Simulation summary

rhombohedral bismuth ferrite / hybrid DFT (HSE06) / max. atomic moment 3.93 μB / saturation magnetisation μ_0M_s 0.00 T / magnetic energy difference ΔE = E<sub>other</sub> − E<sub>FM</sub> (lowest-energy other order) -188 meV per magnetic atom [experiment: ordered moment 4.11 μB (rhombohedrally distorted perovskite, single crystal, for Fe); BiFeO3 (rhombohedral, R3c): saturation magnetisation 0.00616 T (film, weak ferromagnetism, from M-H loop)]
Nb4Pt4In3Ga (Pmm2) / r2SCAN+rVV10 / max. atomic moment 0.10 μB / saturation magnetisation μ_0M_s 0.00 T / absolute value of the spin polarization at E<sub>F</sub> 0.00 %